Computed values

compound; symmetry; system; experiment; theory; remark; result
Ce6PuO12; R-3; -; -; r²SCAN+U; -; mean atomic volume 15.6 Å³ per atom
(11-20) Gd3Ni8Sn4 surface; P63mc; -; -; DFT-r2SCAN; -; work function φ 3.59 eV
InGaAl2N4; P-42c; neutral Al vacancy (site 1 of 2), 32-atom supercell; -; DFT-r2SCAN; -; "total magnetization of the cell 3 Bohr magnetons; largest atomic spin magnetic moment 0.563 Bohr magnetons"
CoGa/GaAs (100) Schottky junction; -; -; CoGa on GaAs: Schottky barrier for electrons = 0.76 eV (contact codeposited in UHV); r²SCAN with HSE06 band edges; "this method failed a lab check: a barrier's change between two contacts on one III–V crystal; this method failed a lab check: a barrier's change between two nitrides or other such compounds on Si or Ge"; "n-type Schottky barrier 0.65 eV; p-type Schottky barrier 0.57 eV"
La2Sb; P4/nmm; -; La2Sb (I4/mmm): formation enthalpy = -293.8 kJ/mol, or -1.015 eV/atom (300 K, direct-reaction isoperibol calorimetry); DFT (LDA); doubtful: it includes the strain energy of another functional's geometry; E_form -0.88 eV atom⁻¹
NbCo2; P63/mmc; -4.5% biaxial strain in the (10-10) plane, other dimensions held; -; DFT-PBEsol; -; "average nearest-neighbor distance 2.372 Å; shortest Nb–neighbor distance in the first coordination shell 2.626 Å; longest Nb bond length in the first coordination shell 2.864 Å"
cubic barium zirconium oxide; -; shear strain of +4.5% between the [110] and [001] directions; -; DFT-r2SCAN; -; "average nearest-neighbor distance 2.268 Å; shortest Zr–neighbor distance in the first coordination shell 2.103 Å; longest Zr bond length in the first coordination shell 2.103 Å"
LaY3Mo4O14; P-1; -; -; r²SCAN+U shifted to the HSE06 gap; -; "calculated excess of the optical onset over the energy gap 0.33 eV; absorption threshold for vertical transitions at α = 10 μm⁻¹ 1.98 eV; direct absorption coefficient at 589 nm 10 per μm; theoretical maximum power conversion efficiency of a 0.5 μm thick solar cell from direct absorption 20.6 %"
Ra2GaHP4O14; P-1; -; -; DFT-r2SCAN; -; "3p-projected electron count per P site in the occupied bands 1.1; mean energy of the filled phosphorus 3p states measured from the valence band edge -5.19 eV; 2p-projected electron count per O site in the occupied bands 5.1; mean energy of the filled oxygen 2p states measured from the valence band edge -2.65 eV"
α-iron tetraphosphide; P21/c; T = 600 K; -; DFT-r2SCAN; -; "κ_lat 16 W/m-K; isotope-pure lattice thermal conductivity (LTC) 16 W/m-K; lattice thermal conductivity κL for 100 nm grains 10 W/m-K; lattice thermal diffusivity (D_lat) 5.8 mm²/s; isochoric volumetric heat capacity 2.71 MJ/(m³ K); mode-heat-capacity-weighted average anharmonic linewidth as a percentage of frequency 0.53"
B2 TlCl (110) on monoclinic La2SiO5 (010); -; -; -; r²SCAN+rVV10; -; "interface separation energy 0.794 J m-2; closest atomic contact across the interface 2.42 Å; interface dipole potential step ΔV 0.296 eV"
LuHS; P-6m2; -; -; DFT-r2SCAN; -; "conduction-band effective mass parallel to the ab plane 0.24 m0; conduction-band effective mass along c 0.55 m0"
Hf2Zr3TiN6; C2/m; -; -; DFT-r2SCAN; -; "minimum Ti–N interatomic distance 2.22 Å; minimum Hf–N interatomic distance 2.23 Å; minimum Zr–N interatomic distance 2.27 Å"
scandium orthoniobate; Pnc2; -; -; DFT-r2SCAN; signs depend on the cell's orientation; "electronic contribution to the Pockels coefficient r42 0.60 pm/V; electronic contribution to the Pockels coefficient r33 0.60 pm/V; electronic contribution to the Pockels coefficient r23 0.54 pm/V; electronic contribution to the Pockels coefficient r51 0.39 pm/V; electronic contribution to the Pockels coefficient r13 0.35 pm/V"
BAl4N2As3; I-4m2; -; -; PET-OMAD-S (machine-learned potential); -; "G_Hill 54.00 GPa; isotropic Young's modulus in the Voigt–Reuss–Hill (VRH) scheme 140.0 GPa; C11 166.2 GPa; C12 81.61 GPa; C13 94.82 GPa; C33 154.9 GPa"
La2MnZnAs2O2; P-4m2; T = 600 K; -; DFT-r2SCAN; -; "frequency at which the normalised accumulated lattice thermal conductivity reaches 50% 62 cm⁻¹; frequency at which the normalised accumulated lattice thermal conductivity reaches 90% 325 cm⁻¹"
Y3Pd12Ga; P4/mmm; -; -; DFT-r2SCAN; -; g(EF) 0.57 per eV per atom
MoCu6Al; P4/mmm; -; -; DFT-PBEsol; -; E_form 0.09 eV atom⁻¹
BaSn3S4; Pm; -; -; DFT-r2SCAN; -; "refractive index n for polarisation along θ = 19° from z, φ = 180° from x 2.954; refractive index n for polarisation along θ = 71° from z, φ = 0° from x 3.094; refractive index nb (E ∥ b) 3.306"
Mg4NiRh; I422; -; -; DFT-r2SCAN; -; "reflectance at 450 nm 49 %; reflectance at 550 nm 52 %; reflectance at 633 nm 55 %; reflectance at 650 nm 56 %"
NbNi4; Imma; -; -; DFT-r2SCAN; -; mean imaginary part of the interband dielectric function from 800 to 2500 nm 53
half-Heusler LuAuSn; -; -; -; DFT-r2SCAN; -; "dE_g/dP 7.5 meV/GPa; calculated ∂Eg/∂(ln V) -0.71 eV; calculated direct-gap volume deformation potential aV -8.50 eV; B 95.1 GPa"
PdCu2Au; Pmmn; -; -; DFT-r2SCAN; -; "ħω_p (intraband, unscreened) 6.79 eV; minimum Drude plasma frequency over polarization directions 6.29 eV; localized surface plasmon resonance quality factor −ε1/ε2 at 633 nm 0.62; solar absorptance of an opaque sample 31 %; daylight transmittance of a 10 nm film 30 %; width of the hyperbolic region 0.00 eV"
B1 columbium carbide; -; -; -; vdW-DF3-opt2; the same as without the splitting, since it is a metal in vdW-DF3-opt2; maximum Gamma-point phonon wavenumber with the LO-TO correction 532 cm⁻¹